Simulation summary

Formula; Space group; Method; Remark; Result; experimental value
Zr₆AlC₄; Cmcm; r²SCAN, quasi-harmonic to first order, at constant pressure, with the electrons' part, if any; -; heat capacity at constant pressure at 300 K (r2SCAN) 227 J/(mol K); -
Ti₃CoN; Cmcm; DFT-r2SCAN; -; "energy above the hull (EAH) 34 meV/atom; cohesive energy (E_coh) 5.72 eV atom⁻¹; N(E_F) 0.43 per eV per atom; band-structure Sommerfeld coefficient γ_band 5.05 mJ/(mol K²); calculated density 5.71 g/cc"; -
Co₅Ga₄Ge; P4/mmm; DFT-r2SCAN; -; "energy above the hull (EAH) 42 meV/atom; cohesive energy (E_coh) 4.02 eV atom⁻¹; N(E_F) 0.34 per eV per atom; band-structure Sommerfeld coefficient γ_band 8.0 mJ/(mol K²); calculated density 9.15 g/cc"; -
Ti₂AlC; R3m; DFT-r2SCAN; -; "electron–phonon mass-enhancement parameter λ 0.16; relative contribution of the three lowest phonon branches to λ 32 %; T_c 0.00 K; T_c (anisotropic) 0.00 K; phonon-enhanced Sommerfeld coefficient 3.2 mJ/(K² mol of formula units); total DOS at the Fermi level (both spins) 0.29 per eV per atom"; Ti2AlC (MAX phase, P63/mmc): Sommerfeld coefficient 4.6 mJ/(mol K²) (low-temperature heat capacity)
RuB₂; Pmmn; PBEsol+DMFT; -; γ 1.491 mJ/(mol K²); Sommerfeld coefficient 1.65 mJ/(mol K²) (from 0.085 to 3 K, from the heat capacity, on a polycrystal)
Sc₁₁Ru₄; Fm-3m; DFT-r2SCAN; -; "energy above the hull (EAH) 0.0 meV/atom; cohesive energy (E_coh) 5.04 eV atom⁻¹; N(E_F) 0.45 per eV per atom; band-structure Sommerfeld coefficient γ_band 16.1 mJ/(mol K²); calculated density 5.03 g/cc"; -
Tm₃Ir₄Ge₁₃; Pm-3n; DFT-r2SCAN; 4f levels left out; "energy above the hull (EAH) 68 meV/atom; N(E_F) 0.33 per eV per atom; band-structure Sommerfeld coefficient γ_band 15.6 mJ/(mol K²); calculated density 10.33 g/cc; heat of formation with spin-orbit effects included -0.489 eV atom⁻¹"; -
U₂Cr₃₀P₁₉; P-6; DFT-r2SCAN; -; "energy above the hull (EAH) 39 meV/atom; cohesive energy (E_coh) 3.99 eV atom⁻¹; N(E_F) 0.55 per eV per atom; band-structure Sommerfeld coefficient γ_band 65.8 mJ/(mol K²); calculated density 6.53 g/cc; heat of formation with spin-orbit effects included -0.469 eV atom⁻¹"; -